DFT results

1. ScWN3 [P21/m], electrons: r2SCAN + SOC highest power factor over relaxation time (with a coefficient of at least 100 microvolt per K, 300 K) 3.7 ×10¹⁰ W/(m K² s), highest power factor over relaxation time (with a coefficient of at least 100 microvolt per K, 600 K) 18 ×10¹⁰ W/(m K² s)
2. triclinic PbIn<sub>2</sub>CrF<sub>8</sub> [P-1]: r2SCAN+U sizes of spin moments (with spin-orbit coupling, Cr) 3.03 μB, net spin moment (with spin-orbit coupling) 4.00 μB per formula unit
3. rhombohedral Rb<sub>2</sub>Mg(TeO<sub>3</sub>)<sub>2</sub> [R-3m]: DFT-HSE06 theoretical least direct gap 5.17 eV, theoretical band gap with spin-orbit coupling 5.12 eV, theoretical least direct gap with spin-orbit coupling 5.16 eV
4. η-AuSn<sub>4</sub> [Ccce]: HISS volume 25 Å³ per atom; vs experiment: AuSn4 (Aea2): volume = 24.84 Å³/atom (diffraction)
5. sodalite-type Sr<sub>4</sub>Al<sub>6</sub>O<sub>12</sub>Te: DFT-r2SCAN volume 18 Å³ per atom
6. 24R-carborundum [R3m], zinc replacing silicon (Zn<sub>Si</sub>): r2SCAN, against HSE06's band edges defect's acceptor level, above the valence-band top 0.95 eV, defect's deepest level, from the nearer band edge 1.10 eV
7. trigonal ordered Mg<sub>0.5</sub>Zn<sub>0.5</sub>O [P3m1], chlorine replacing oxygen (Cl<sub>O</sub>), at (0, 0, 0.61), Wyckoff 1a: DFT-HSE06 transition level above valence band (+1/0) 3.46 eV, transition level below conduction band (+1/0) 0.08 eV
8. monoclinic ordered CuTe<sub>0.2</sub>S<sub>0.8</sub> [Pc]: r2SCAN+rVV10 volume 18 Å³ per atom
9. tetragonal HfZr<sub>2</sub>Al [P4/mmm]: DFT-r2SCAN states at Fermi level with spin-orbit coupling 1.00 per eV per atom, cohesive energy with spin-orbit coupling 5.41 eV/atom
10. orthorhombic perovskite YScO<sub>3</sub> (110) deposited on orthorhombic AlGaN<sub>2</sub> (100) [wurtzite (11-20)]: r2SCAN+rVV10 with HSE06 band edges valence offset (film less substrate) -1.21 eV, conduction offset (film less substrate) 0.703 eV
11. monoclinic Y<sub>8</sub>RhGa<sub>2</sub> [C2/m]: DFT-r2SCAN resistivity times mean free path along worst axis 41.2 ×10⁻¹⁶ Ω m²
12. triclinic SrSi<sub>7</sub>P<sub>10</sub> [P1], lanthanum replacing strontium (La<sub>Sr</sub>): r2SCAN with HSE06 band edges unpaired electrons (charge +1) 0.00, unpaired electrons (charge 0) 1